| compound | space group | functional | result |
|---|---|---|---|
| La3Pt2In3 | P-62m, No. 189 | DFT (r2SCAN) | volume-normalised absorption cross-section of a small spherical particle in water over 400–700 nm 21 μm²/μm³; volume-normalised absorption cross-section of a small spherical particle in water over 700–1350 nm 4.8 μm²/μm³ |
| Sc2Zn2Ga | Cmmm, No. 65 | DFT (r2SCAN) | hyperbolic bandwidth 0.00 eV; average interband ε₂ between 800 and 2500 nm 28 |
| La2Be2O5 | C2/c, No. 15 | PBEsol ΔSCF, scaled to measurement | estimated E_abs (Ce³⁺, lowest 4f→5d) 3.61 eV |
| Ca4IrGa12 | Im-3m, No. 229 | DFT (r2SCAN) | calculated E_gap with SO coupling 0.00 eV |